Simulation summary

Compound & Space group & System & Method & Remark & Result & expt. \\
\hline
Ca2ScGaO5 (110) surface & Ima2 & - & r2SCAN & may be polar & surface energy 1.47 J/m2 & - \\
monoclinic wolframite-type CuWO4 & P2/c & (010) surface, 16.6 Å film & HSE06 & not the ground state; doubtful: two programs disagree under PBEsol & surface energy 0.87 J/m2 & - \\
SrPdIn3 & I4mm & - & r2SCAN & - & nearest neighbours (Pd–In) 2.64 Å; nearest neighbours (Sr–In) 3.51 Å & - \\
MgZn2As2 & Ibca & - & r2SCAN & - & density 4.77 g/cm³; energy above competing phases 49 meV/atom; cohesive energy 2.46 eV/atom & - \\
Rb2K2RuO4 & C2/m & - & r2SCAN & - & elastic constant (C44) 15.2 GPa; elastic constant (C55) 19.3 GPa; elastic constant (C66) 2.0 GPa; elastic constant (C15) 11.5 GPa; elastic constant (C25) 4.6 GPa; elastic constant (C35) 12.8 GPa & - \\
inverse perovskite Sc3InN & - & -2% uniaxial deformation along [111] & HSE06 & - & lowest optical phonon at the zone centre (negative if imaginary) 155.3 cm⁻¹ & - \\
Ho2W3O12 & R-3c & - & HSE06 & 4f levels left out & theoretical band gap 6.18 eV & - \\
Mg2PdO3 & Immm & +4.5% shear strain between [100] and [010] & vdW-DF & - & theoretical band gap 0.00 eV & - \\
GaB3N3P (11-20) surface & P3m1 & d_slab = 7.2 Å & HSE06 & - & surface ionization energy 4.92 eV & - \\
RuNiCuAl3 & P4mm & - & MACE-MPA-0 (machine-learned potential) & - & formation energy -0.55 eV/atom & - \\
TaS2 & R-3m & - & r²SCAN+rVV10 & - & permittivity at 633 nm (ε1) -1.2; permittivity at 633 nm (ε2) 8.0 & - \\
K2NaBi & P63/mmc & (0001) plane strained biaxially by -1% & PBEsol & - & energy relative to the unstrained cell 0.864 meV/atom; mean in-plane stress, positive in tension -0.363 GPa & - \\
NaYGe2O6 & C2/c & - & r2SCAN & - & mean electron effective mass 0.45 m_e & - \\
monoclinic Na2CO3 & - & - & r2SCAN & - & r2SCAN gap without the coupling 4.84 eV & - \\
NaBa4Ta3O12 & Im-3m & [110]–[001] shear strain: +4.5% & PBEsol & - & energy relative to the unstrained cell 6.896 meV/atom; shear stress 3.518 GPa & - \\
YPtP & P-6m2 & - & HSE06 & - & volume 18.9 Å³/atom & - \\
Ga3AlO6 & R-3 & Ho(Ga) center, Wyckoff position 6c at (0, 0, 0.18), growth conditions giving the defect its lowest formation energy & r²SCAN with HSE06 band edges & - & formation energy with Fermi level at valence band top (charge +1) 0.76 eV; formation energy with Fermi level at valence band top (charge 0) 1.65 eV & - \\
Ru2In3Pb & Fmmm & - & PBEsol & - & bulk modulus 108 GPa & - \\
Cu2B2Se3S & C2 & - & r2SCAN & - & rms displacement along one axis at 298 K (Cu) 0.102 Å; rms displacement along one axis at 298 K (B) 0.080 Å; rms displacement along one axis at 298 K (Se) 0.073 Å; rms displacement along one axis at 298 K (S) 0.074 Å & - \\
Sc2MgZrN & P4/mmm & - & r2SCAN & - & interband ε2 (3 eV) 11; interband ε2 (5 eV) 6.9 & - \\
MnFe2Pd5 & Pbam & - & r2SCAN & - & formation energy -0.22 eV/atom & - \\
BiScS3 & P21/m & S on Bi's site & r²SCAN+rVV10 with HSE06 band edges & - & zero phonon line (electron capture at charge 0) 1.13 eV; relaxation energy (electron capture at charge 0) 0.46 eV; emission peak if radiative (electron capture at charge 0) 0.67 eV; emission width at 300 K (electron capture at charge 0) 0.37 eV & - \\
Ba2AgCo3F12 & C2/m & - & r²SCAN+U & - & formation energy -2.78 eV/atom & - \\
BaCaZnP2 & Cmc21 & Li(Zn) center & HSE06 & - & transition level above valence band (0/-1) 0.03 eV; transition level below conduction band (0/-1) 1.17 eV & - \\
In3AlN2As2 & Cm & - & HSE06 & doubtful: it includes the strain energy of another functional's geometry & formation energy -0.09 eV/atom & - \\
HgPdS2 & C2/c & - & r²SCAN+rVV10 & - & field gradient Vzz (S) 5.79 ×10²¹ V/m²; field gradient's asymmetry (S) 0.29; quadrupole coupling size (S) 9.71 MHz; highest NQR line (S) 4.92 MHz & - \\
CuFeSc2O5 & P-6m2 & - & r²SCAN+U & - & theoretical least direct gap 1.56 eV & - \\
Ag4MnSb2S6 & P21/c & - & r2SCAN & - & volume 21.7 Å³/atom & volume 21.18 Å³/atom (diffraction) \\
antiperovskite Mn3IrN & Pm-3m & - & r2SCAN & - & permittivity at 633 nm (ε1) 4.9; permittivity at 633 nm (ε2) 23 & - \\
Sc2Mg2Ag2AuZn & P-4m2 & - & r2SCAN & - & states at the Fermi level per eV per atom of its element (Sc 3d) 1.29; states at the Fermi level per eV per atom of its element (Ag 4d) 0.060; states at the Fermi level per eV per atom of its element (Au 5d) 0.077; states at the Fermi level per eV per atom of its element (Zn 3d) 0.011 & - \\
Sn3Ge2Si & P3m1 & - & r2SCAN & - & formation energy 0.07 eV/atom & - \\
Li2SrOs2O7 & I4/mmm & - & r²SCAN shifted to the HSE06 gap & - & theoretical onset above band gap 0.50 eV; onset of direct absorption at 10 per μm 2.64 eV; direct absorption at 589 nm 0.00 per μm; efficiency of an ideal solar cell 0.5 μm thick by direct absorption 9.8 % & - \\